Task: estimate the r2SCAN with HSE06 band edges result for Co on Al's site in CaAlSiO4F (C2/c) (remark: further charges may be stable).
Answer: ZPL position for electron capture by a center of charge +1 6.17 eV, relaxation energy for electron capture in charge state +1 0.82 eV, average phonon energy ⟨ħω⟩ for electron trapping at a defect of charge +1 93 meV, Huang–Rhys factor S (lower bound, electron capture, q = +1) 8.8, classical nonradiative multiphonon (NMP) barrier for electron capture in charge state +1 8.77 eV and peak photon energy emitted if electron capture by the +1 charge state is radiative 5.35 eV

Task: estimate the DFT-r2SCAN result for Li4Sr4Bi3Sb (I4mm) (+0.75% uniaxial strain along [100]).
Answer: V/N 29.1 Å³ per atom

Q: What does r2SCAN shifted to the HSE06 gap give for barium indium niobium oxide (Ba4InNbO8) (Cmmm)?
A: The zero-frequency electronic refractive index is 2.01, the electronic dielectric constant is 4.03, the n(589 nm) is 2.05, the static electronic birefringence is 0.035, the optical birefringence at 589 nm is 0.039 and the Abbe number Vd is 32.

Q: What does DFT-r2SCAN give for uranium(VI) oxide (Pm-3m)?
A: The energy above the convex hull is 19 meV per atom, the cohesive energy (E_coh) is 6.72 eV per atom, the calculated density is 6.69 g cm⁻³ and the formation energy E_f calculated with spin–orbit coupling (SOC) is -3.282 eV per atom.
When it is measured, the density is 6.67 g/cm³ (δ, X-ray) and the formation enthalpy is -1209 kJ/mol (δ, 298.15 K).

Task: estimate the DFT-r2SCAN result for a-CoTiP (atomic ratio Co:Ti:P = 58:19:23) (remark: a learned potential made the glass).
Answer: mass density (ρ) 7.134 g cm⁻³ and energy of formation ΔEf -0.410 eV per atom

Q: What does r2SCAN+D3(BJ) give for mercurous nitrite (P2_1/c) (remark: without LO-TO splitting)?
A: The maximum zone-center phonon frequency (no LO-TO splitting) is 1417 1/cm.

Q: What does HSE06 + SOC give for hole transport in BeGeN2 (Pna2_1)?
A: The thermoelectric power (TEP) at 300 K with doping of 1e+18 per cubic centimetre is 556 μV K⁻¹, the thermoelectric power (TEP) at 300 K with doping of 1e+19 per cubic centimetre is 362 μV K⁻¹, the thermoelectric power (TEP) at 300 K with doping of 1e+20 per cubic centimetre is 194 μV K⁻¹ and the thermoelectric power (TEP) at 300 K with doping of 1e+21 per cubic centimetre is 77 μV K⁻¹.

Task: estimate the DFT-r2SCAN result for beta-zirconium molybdate.
Answer: softest optical mode frequency at q = 0 (negative if unstable) 65.99 1/cm, ⟨ε∞⟩ 4.556 and long-wavelength refractive index n∞ averaged over polarisation directions 2.134

Q: What does DFT-r2SCAN give for sodium iron antimonide (NaFe4Sb12) (P1)?
A: The formation energy is 0.15 eV per atom.

Q: What does DFT-r2SCAN give for zirconium iron silicide (Zr4Fe4Si7) (I4/mmm)?
A: The elastic tensor component C11 is 333 GPa, the elastic tensor component C12 is 92.9 GPa, the elastic tensor component C13 is 61.1 GPa, the elastic tensor component C33 is 331 GPa, the elastic tensor component C44 is 97.9 GPa and the elastic tensor component C66 is 131 GPa.

Q: What does DFT-r2SCAN give for ordered Ti5Ge1.5Si1.5 (P-62m)?
A: The shear modulus is 95.8 GPa, the Young's modulus is 235 GPa, the transverse contraction ratio is 0.23, the calculated density is 5.17 g cm⁻³, the incompressibility K is 143 GPa and the elastic anisotropy (universal index) is 0.11.

Task: estimate the r2SCAN shifted to the HSE06 gap result for sodium silver sulfide (Na5AgS3) (C2/c).
Answer: theoretical optical absorption onset relative to Eg 0.04 eV, optical absorption edge at 10 μm⁻¹ (direct transitions only) 3.41 eV, linear absorption coefficient (direct transitions, 589 nm) 0.00 per μm and limiting efficiency of a 0.5-micrometre-thick solar cell based on the direct absorption spectrum 10.5 %

Task: estimate the MACE-MPA-0 (machine-learned potential) result for LaY2RhPd2Al3 (Amm2) (remark: without LO-TO splitting).
Answer: maximum zone-center phonon frequency (no LO-TO splitting) 281 1/cm

Q: What does DFT-r2SCAN give for Zn3Ga5 (R-3m)?
A: The shear modulus is 25.4 GPa, the Young's modulus is 67.7 GPa, the transverse contraction ratio is 0.33, the calculated density is 6.78 g cm⁻³, the incompressibility K is 65.4 GPa and the elastic anisotropy (universal index) is 1.1.

Q: What does r2SCAN+rVV10 with HSE06 band edges give for the TiSi2(001) (Fddd)/SnSe(100) (Pnma) contact (remark: this method failed a lab check: a barrier's change between two metals on one substrate)?
A: The n-type Schottky barrier height is 0.0717 eV and the p-type Schottky barrier height is 0.911 eV.

Q: What does HISS give for PdAuAgIn intermetallic (I-4m2)?
A: The electronic DOS in a window of about ±0.2 eV centered on the Fermi energy is 0.282 states/eV per atom and the mean carrier speed at the Fermi energy is 13.04 10⁵ m/s.

Q: What does r2SCAN+rVV10 give for rubidium zinc ruthenium chloride (RbZnRuCl6) (P312)?
A: The valence band effective density of states Nv at 300 K is 6.1e+20 cm⁻³, the VB1–VB2 splitting in the spin channel of the VBM is 0.00 eV and the E_VBM − E_VBM(opposite spin) is 0.33 eV.

Q: What does DFT-r2SCAN give for NbVWMo2 intermetallic (P2_1/m)?
A: The orbital-resolved DOS at EF for Nb 4d (eV⁻¹ per Nb atom) is 0.39, the orbital-resolved DOS at EF for V 3d (eV⁻¹ per V atom) is 0.71, the orbital-resolved DOS at EF for W 5d (eV⁻¹ per W atom) is 0.32 and the orbital-resolved DOS at EF for Mo 4d (eV⁻¹ per Mo atom) is 0.34.

Task: estimate the DFT-r2SCAN result for Ca2Ag2Al (C2/m).
Answer: orbital-resolved DOS at EF for Ca 3d (eV⁻¹ per Ca atom) 0.53, orbital-resolved DOS at EF for Ag 4d (eV⁻¹ per Ag atom) 0.054 and orbital-resolved DOS at EF for Al 3p (eV⁻¹ per Al atom) 0.97

Q: What does DFT-r2SCAN give for sodium peroxide (C2/m) (remark: without LO-TO splitting)?
A: The maximum zone-center phonon frequency (no LO-TO splitting) is 850 1/cm.
When NaO (P-62m) is measured, the highest zone-centre phonon is 794 cm⁻¹ (powder, Raman).

Task: estimate the optB86b-vdW result for γ-TaNO (+2.4% biaxial strain in the (100) plane).
Answer: theoretical minimum direct band gap 2.239 eV
Experimentally, unstrained TaNO (C2/m) has a smallest direct gap of 2.59 eV (powder, optical).

Task: estimate the GLLB-SC result for SrMg2SbBi (P3m1).
Answer: harmonic average of the effective mass of holes over crystal directions 0.221 m_e

Task: estimate the DFT-r2SCAN result for ZnAl4As4Te (Cmc21).
Answer: shear modulus 39 GPa and Young's modulus 98 GPa

Task: estimate the DFT-r2SCAN result for Pd2Pt3Al2 intermetallic (C2/m).
Answer: DOS at EF with SOC 0.51 per eV per atom

Q: What does r2SCAN+rVV10 give for Sb2Te2Se (R3m)?
A: The hole effective mass in the ab plane is 0.23 m_e and the m*h,∥c is 0.52 m_e.

Q: What does r2SCAN + SOC give for hole transport in AlGeTe (R-3m) (remark: The undoped crystal's own electrons and holes change the coefficient by 10 μV/K or more up to 10¹⁸ per cm³ at 900 K, and the second set's often at heavier doping and lower temperature too. Those values hang on the gap, and on giving electrons and holes the same relaxation time. r2SCAN usually makes a gap too narrow. HSE06 gives these bands a gap of 1.19 eV)?
A: The thermoelectric power (TEP) at 900 K with doping of 1e+18 per cubic centimetre is 493 μV K⁻¹, the thermoelectric power (TEP) at 900 K with doping of 1e+19 per cubic centimetre is 345 μV K⁻¹ and the thermoelectric power (TEP) at 900 K with doping of 1e+20 per cubic centimetre is 166 μV K⁻¹.

Task: estimate the DFT-r2SCAN result for ScPtGa (P-62m).
Answer: minimum platinum–gallium bond distance d_min 2.60 Å and minimum scandium–platinum bond distance d_min 2.80 Å

Q: What does TASK give for CsGaTe2 (Ama2)?
A: The theoretical minimum direct band gap is 2.541 eV.

Task: estimate the r2SCAN+DMFT at 600 K with a fixed double counting, paramagnetic result for LiV2Co2Pd7 (P4/mmm) (double counting: fixed, bands: r2scan, kelvin: 600).
Answer: PM-state E_gap (DMFT) 0.0 eV and maximum single-axis long-lived local moment of the paramagnetic phase from DMFT 0.59 μB

Q: What does DFT-r2SCAN give for cesium potassium silver telluride (CsKAg2Te2) (P-3m1) (on the lattice of CsKNa2Te2)?
A: The theoretical minimum direct band gap is 1.068 eV.

Task: estimate the r2SCAN+U result for FeSn(BO3)2 (P-1) (at 300 K).
Answer: phonon frequency below which 50% of the heat is carried 90 1/cm and phonon frequency below which 90% of the heat is carried 215 1/cm

Q: What does DFT-r2SCAN give for potassium bismuth nitride (KBiN2) (Fd-3m)?
A: The V/N is 26.7 Å³ per atom.